Q: What does r2SCAN give for Cd2Si2AsP3 [C2, No. 5] (remark: without LO-TO splitting)?
A: The highest Γ-point phonon frequency is 475 cm⁻¹.

Task: estimate the r²SCAN+rVV10 with HSE06 band edges result for the cubic RbCaF3(110)/zinc-blende BeTe(110) interface.
Answer: valence band discontinuity ΔEv (positive if higher in RbCaF3) -5.89 eV and conduction band discontinuity ΔEc (positive if higher in RbCaF3) 0.44 eV

Task: estimate the r2SCAN result for Y5Mg24 [I-43m].
Answer: critical strain at the ideal tensile strength 16 % and theoretical tensile strength σ_max in the cubic [001] direction 7.09 GPa

Task: estimate the r2SCAN result for CuPdNb [P-6m2, No. 187].
Answer: B0 195 GPa

Q: What does r2SCAN give for Sr3P4 [Fdd2, No. 43] (remark: signs depend on the cell's orientation)?
A: The nonlinear optical coefficient d32 is 19.4 pm/V, the nonlinear optical coefficient d33 is 12.9 pm/V and the nonlinear optical coefficient d31 is -2.22 pm/V.

Task: estimate the r2SCAN result for MnPd6Au12 [R-3].
Answer: manganese 3d density of states at the Fermi energy per eV per manganese atom 0.14, palladium 4d density of states at the Fermi energy per eV per palladium atom 0.25 and gold 5d density of states at the Fermi energy per eV per gold atom 0.081

Task: estimate the r2SCAN result for Ta2Pd3S8 [Pbam] (at 300 K).
Answer: cutoff frequency for 50% of the phonon heat transport in 100 nm grains 72 cm⁻¹ and cutoff frequency for 90% of the phonon heat transport in 100 nm grains 135 cm⁻¹

Q: What does r²SCAN+rVV10 give for ML ZrSe2 in contact with RuO2(110)?
A: The unrelaxed work of separation W_sep is 0.350 J/m2, the interfacial spacing is 2.33 angstrom, the contact work function is 5.47 eV and the change in E_vac after adding the 2D layer is 0.0583 eV.

Q: What does r²SCAN+rVV10 give for amorphous Si47Y31Al22 oxide (remark: a learned potential made the glass)?
A: The density is 3.51 g/cc.

Q: What does HSE06 give for ordered Mg0.5Cd0.5S [Cm, No. 8]?
A: The computed band gap is 3.12 eV.

Task: estimate the r²SCAN+rVV10 with HSE06 band edges result for the orthorhombic GeS(001)/monoclinic Lu2WO6(001) interface.
Answer: valence band discontinuity ΔEv (positive if higher in GeS) 3.11 eV and conduction band discontinuity ΔEc (positive if higher in GeS) 0.06 eV

Task: estimate the PET-OMAD-S (machine-learned potential) result for ScHf2N [R3m, No. 160].
Answer: V/N 17.2 Å^3/atom

Q: What does an estimate of Ce³⁺'s light (PBEsol ΔSCF and a learned potential's force constants, scaled to measurement) give for Lu2CaO4 [Pnma, No. 62] (site: Lu)?
A: The est. Ce(III) 5d-to-4f transition energy in emission is 2.23 eV.

Task: estimate the r²SCAN+rVV10 shifted to the HSE06 gap result for Sc2CeK2Se6 [C2/m, No. 12].
Answer: computed blueshift of the absorption onset from the bandgap 0.41 eV, photon energy at which the direct absorption coefficient reaches 10 μm⁻¹ 2.54 eV, 589 nm absorption coefficient due to k-conserving transitions 0.10 per μm and maximum theoretical PV efficiency for a 0.5-micrometer-thick absorber (direct absorption only) 13.8 %

Task: estimate the r2SCAN result for Ga2Zr5C3 [R-3m, No. 166].
Answer: occupied C 2p band center relative to the Fermi level -2.98 eV

Task: estimate the r2SCAN result for a dilute B_Si center in tetragonal Ta5Si3.
Answer: heat of solution ΔH_sol at the solubility limit 0.15 eV and relaxation volume ΔV_rel -7.2 Å³ per solute atom

Q: What does r2SCAN give for GaMn2N [C2/m, No. 12]?
A: The ε1 at 633 nm is -3.4 and the Im(ε) at 633 nm is 20.

Task: estimate the DD-RSH-CAM result for a Gd_Zn center in Rh2ZnO4 spinel (remark: further charges may be stable; 4f levels left out).
Answer: E(+/0) - E_VBM 3.18 eV and E_CBM - E(+/0) 0.51 eV

Q: What does HSE06 give for CH8CuN2O5P2 [C2/c]?
A: The computed lowest direct bandgap is 4.06 eV.

Task: estimate the r2SCAN result for HoPrNa2S4 [P2/m, No. 10].
Answer: electron effective mass me* along the b direction 0.49 m₀, electron effective mass along a direction 7° from [100] 0.53 m₀ and me* at 7° from the ab-plane normal 0.81 m₀

Q: What does r2SCAN give for a NiSi contact on GaAs(110)?
A: The interfacial energy is 1.26 J/m2.

Task: estimate the r²SCAN+rVV10 result for BiLaS [P4/nmm, No. 129].
Answer: Vzz at the La nucleus -3.52 ×10²¹ V/m², quadrupole asymmetry parameter for lanthanum 0.00, absolute value of the nuclear quadrupole coupling constant of lanthanum 17.5 MHz, highest-frequency La NQR line 3.76 MHz, Vzz at the Bi nucleus -89.2 ×10²¹ V/m² and quadrupole asymmetry parameter for bismuth 0.00

Q: What does HSE06 give for Mo in place of Ni at the interface of NiSi0.5Ge0.5(010) on Si0.5Ge0.5(001) (1.62×10¹⁴ per cm²) (remark: an idealized interface; the same calculation in r2SCAN failed its lab check)?
A: The segregation energy E_seg from the NiSi0.5Ge0.5 interior is -0.30 eV and the change in n-type Schottky barrier height (doped − undoped) is 0.04 eV.

Q: What does HSE06 give for CdZn4Se2Te3 [R3m] (+1% uniaxial strain along [1-100])?
A: The V/N is 27.9 Å^3/atom.

Task: estimate the PBEsol result for GaLiSSe [I212121, No. 24] (-2% (010) biaxial strain).
Answer: lowest Γ-point phonon frequency excluding acoustic modes (imaginary reported as negative) 83.11 cm⁻¹

Task: estimate the r²SCAN+rVV10 result for Ag8Se [I4/mmm, No. 139].
Answer: formation energy 0.00 eV/atom

Q: What does r²SCAN+rVV10 give for C13H19NO [Cc, No. 9]?
A: The me* (⊥ bc) is 1.4 m₀, the electron effective mass me* along the b direction is 2.1 m₀ and the me*[001] is 2.5 m₀.

Q: What does r²SCAN+rVV10 give for C3H9N3O2 [P212121]?
A: The me* is 4.60 m₀.

Q: What does HSE06 give for a H_i center in non-crystalline O0.6La0.2Al0.2 (remark: this method missed its lab check; a learned potential made the glass)?
A: The site-to-site standard deviation of the vertical transition level (0 → +1) relative to the valence band maximum is 0.25 eV and the site-to-site standard deviation of the vertical transition level (-1 → 0) relative to the valence band maximum is 0.24 eV.

Task: estimate the LDA result for MnIr3Al2 [P-3m1] (at 20 GPa).
Answer: net magnetic moment μ 0.67 Bohr magnetons per atom

Task: estimate the r²SCAN+rVV10 result for Cu(111) on Al2O3(100) (β-gallia structure) (remark: this method failed a lab check: a work of adhesion's change between two substrates).
Answer: ideal work of separation (W_sep) 0.550 J/m2, interfacial work of adhesion (bounded above by 2γ of the metal) 0.550 J/m2 and contact angle θ 135 deg
When Cu on Al2O3 (α) is measured, the work of adhesion is 0.475 J/m² (solid metal, hydrogen atmosphere, high temperature, contact angle).

Task: estimate the r2SCAN result for Co3PtN [Pm-3m].
Answer: saturation magnetisation μ_0M_s 1.20 T and spin polarization at EF -84 %